1. CoNiPt$_{14}$ (space group Amm2, no. 38): DFT-r2SCAN convex hull distance ΔE$_{hull}$ 53 meV atom⁻¹, E$_{coh}$ 5.57 eV per atom, D(E$_F$) 1.25 per eV per atom, bare Sommerfeld coefficient 47.2 mJ/(mol K²), volumetric mass density 19.78 g cm⁻³, E$_{form}$ (SOC) -0.012 eV per atom
2. amorphous CoNiB alloy (atomic ratio Co:Ni:B = 57:27:16): DFT-r2SCAN (remark: a learned potential made the glass; some cells are partly ordered) phonon entropy at 300 K 3.19 k_B per atom, energy of zero-point motion 45.5 meV atom⁻¹
3. Pa$_2$F$_9$ (space group I$\bar{4}$3m, no. 217): DFT-r2SCAN convex hull distance ΔE$_{hull}$ 0.0 meV atom⁻¹, E$_{coh}$ 6.01 eV per atom, D(E$_F$) 0.65 per eV per atom, bare Sommerfeld coefficient 16.9 mJ/(mol K²), volumetric mass density 6.81 g cm⁻³, E$_{form}$ (SOC) -4.143 eV per atom; vs experimental value: density = 6.83 g/cm³ (bcc)
4. a-Sc$_{10.5}$Ti$_{9.8}$Zr$_{9.1}$La$_{6.9}$O$_{63.8}$: r²SCAN+rVV10 (remark: a learned potential made the glass) phonon entropy at 300 K 2.32 k_B per atom, energy of zero-point motion 67.4 meV atom⁻¹
5. Y$_2$PtGa$_8$ (space group P4/mmm, no. 123): DFT-r2SCAN convex hull distance ΔE$_{hull}$ 34 meV atom⁻¹, E$_{coh}$ 3.91 eV per atom, D(E$_F$) 0.34 per eV per atom, bare Sommerfeld coefficient 8.7 mJ/(mol K²), volumetric mass density 7.52 g cm⁻³, E$_{form}$ (SOC) -0.577 eV per atom
6. LaCrO3 (space group R-3c): r²SCAN+U 300 K volume 11.89 A^3/atom, density at 300 K 6.67 g cm⁻³, static bulk modulus 192 GPa, bulk modulus K at T = 0 K 187 GPa, bulk modulus K at T = 300 K 184 GPa, heat capacity at constant pressure (T = 300 K) 99.5 J/(mol K); vs experimental value: volume = 11.79 Å³/atom (diffraction); LaCrO3 (Pnma): density = 6.65 g/cm³ (theoretical full density), bulk modulus = 188 GPa (high-pressure neutron powder diffraction at room temperature), heat capacity = 115.3 J/(mol K) (300 K)
7. sinoite (disilicon dinitride oxide) (Si2ON2): DFT-r2SCAN vibrational entropy S$_{vib}$ at T = 50 K 1.0 J/(mol K), vibrational entropy S$_{vib}$ at T = 100 K 7.5 J/(mol K), vibrational entropy S$_{vib}$ at T = 200 K 28.0 J/(mol K), vibrational entropy S$_{vib}$ at T = 298 K 50.5 J/(mol K), vibrational entropy S$_{vib}$ at T = 600 K 111.0 J/(mol K), vibrational entropy S$_{vib}$ at T = 1000 K 166.5 J/(mol K); vs experimental value: standard entropy = 44.26 J/(mol K) (sinoite, 298.15 K)
8. Hf$_2$ZrIn (space group I4/mmm, no. 139): DFT-r2SCAN convex hull distance ΔE$_{hull}$ 16 meV atom⁻¹, E$_{coh}$ 5.41 eV per atom, D(E$_F$) 0.87 per eV per atom, bare Sommerfeld coefficient 8.20 mJ/(mol K²), volumetric mass density 10.6 g cm⁻³, E$_{form}$ (SOC) -0.208 eV per atom
9. cobalt monoboride (CoB) (space group P6$_3$/mmc, no. 194): DFT-PBEsol minimum optical phonon frequency ω$_{min}$ at the Γ point (imaginary modes negative) 280.5 cm-1, linear CTE α$_{avg}$ (300 K) 6.516 ppm/°C, Grüneisen parameter at 300 K 1.579, isobaric heat capacity C$_p$ at T = 300 K 36.24 J/(mol K), absolute entropy at 298.15 K 30.10 J/(mol K); vs experimental value: CoB (B27, Pnma): heat capacity = 34.6 J/(mol K) (298 K); CoB (Pnma): standard entropy = 30.6 J/(mol K) (298 K)
10. Nb$_2$Ru$_3$Pt$_3$ (space group Pmmm, no. 47): DFT-r2SCAN convex hull distance ΔE$_{hull}$ 0.0 meV atom⁻¹, E$_{coh}$ 6.64 eV per atom, D(E$_F$) 0.44 per eV per atom, bare Sommerfeld coefficient 8.24 mJ/(mol K²), volumetric mass density 14.93 g cm⁻³, E$_{form}$ (SOC) -0.536 eV per atom
11. Y$_4$Cr$_2$TaSbO$_{14}$ (space group C2/m, no. 12): r²SCAN+U, quasi-harmonic to first order, at constant pressure, with the electrons' part, if any C$_P$ (r²SCAN+U, T = 300 K) 429 J/(mol K)
12. ordered Ta$_{0.25}$Nb$_{0.75}$W (space group I4mm, no. 107): PBEsol+DMFT Sommerfeld parameter γ 2.838 mJ/(mol K²)
13. Hf6RuN (space group P-1): DFT-r2SCAN convex hull distance ΔE$_{hull}$ 94 meV atom⁻¹, E$_{coh}$ 6.81 eV per atom, D(E$_F$) 0.45 per eV per atom, bare Sommerfeld coefficient 8.48 mJ/(mol K²), volumetric mass density 13.25 g cm⁻³, E$_{form}$ (SOC) -0.656 eV per atom
14. B2 CoGa (space group Pm$\bar{3}$m, no. 221), pressure: 3 GPa: PET-OMAD-S (machine-learned potential) linear CTE α$_{avg}$ (300 K) 11.73 ppm/°C, Grüneisen parameter at 300 K 2.030, isobaric heat capacity C$_p$ at T = 300 K 47.10 J/(mol K), absolute entropy at 298.15 K 56.78 J/(mol K)
15. Sc5CoAg4 (space group P4/mmm), (110) surface, 4.6 Å film: PBEsol+DMFT Sommerfeld parameter γ 30.62 mJ/(mol K²)
16. Zr$_6$NiSn$_2$ (space group P$\bar{6}$2m, no. 189): DFT-r2SCAN convex hull distance ΔE$_{hull}$ 0.0 meV atom⁻¹, E$_{coh}$ 5.52 eV per atom, D(E$_F$) 0.82 per eV per atom, bare Sommerfeld coefficient 17.37 mJ/(mol K²), volumetric mass density 7.23 g cm⁻³, E$_{form}$ (SOC) -0.485 eV per atom
17. Y$_6$NiGe$_2$ (space group P$\bar{6}$2m, no. 189), (10$\bar{1}$0) biaxial strain, ε = -2%: PBEsol+DMFT Sommerfeld parameter γ 27.783 mJ/(mol K²)
18. Zr$_5$Mo (space group C2/m, no. 12): DFT-r2SCAN convex hull distance ΔE$_{hull}$ 59 meV atom⁻¹, E$_{coh}$ 5.65 eV per atom, D(E$_F$) 1.18 per eV per atom, bare Sommerfeld coefficient 16.68 mJ/(mol K²), volumetric mass density 7.00 g cm⁻³
19. Ba2Ca3InAl5 (space group P-6m2): DFT-r2SCAN convex hull distance ΔE$_{hull}$ 9 meV atom⁻¹, E$_{coh}$ 3.16 eV per atom, D(E$_F$) 0.52 per eV per atom, bare Sommerfeld coefficient 13.5 mJ/(mol K²), volumetric mass density 3.44 g cm⁻³
20. Sr$_2$MnRh$_3$As$_4$ (space group P$\bar{4}$m2, no. 115): DFT-r2SCAN convex hull distance ΔE$_{hull}$ 76 meV atom⁻¹, E$_{coh}$ 4.29 eV per atom, D(E$_F$) 0.54 per eV per atom, bare Sommerfeld coefficient 12.8 mJ/(mol K²), volumetric mass density 7.25 g cm⁻³
21. Mn$_2$Pd$_9$Ag (space group P4/mmm, no. 123): DFT-r2SCAN convex hull distance ΔE$_{hull}$ 10 meV atom⁻¹, E$_{coh}$ 4.11 eV per atom, D(E$_F$) 0.84 per eV per atom, bare Sommerfeld coefficient 23.9 mJ/(mol K²), volumetric mass density 10.81 g cm⁻³
22. calcium pyroniobate (Ca2Nb2O7) (space group P2$_1$, no. 4): r²SCAN, quasi-harmonic to first order, at constant pressure, with the electrons' part, if any r2SCAN-calculated heat capacity Cp at 300 K 217 J/(mol K); vs experimental value: Ca2Nb2O7 (phase not stated): heat capacity = 218.1 J/(mol K) (298.15 K)
23. VCrC (space group P21212): PBEsol+DMFT at 600 K with a fixed double counting proportion of states on the magnetic ions at the poorer edge of the DMFT band gap, defined as 0 if the gap is absent or set by a broad band 0.00 %, electronic heat capacity coefficient by DMFT 5.58 mJ/(mol K²)
24. SrMoSiO5 (space group C2/c): r²SCAN+U constant-volume heat capacity (Cv, 50 K) 20.8 J/(mol K), constant-volume heat capacity (Cv, 100 K) 57.6 J/(mol K), constant-volume heat capacity (Cv, 200 K) 112.8 J/(mol K), constant-volume heat capacity (Cv, 298 K) 143.2 J/(mol K), constant-volume heat capacity (Cv, 600 K) 180.0 J/(mol K), constant-volume heat capacity (Cv, 1000 K) 192.0 J/(mol K)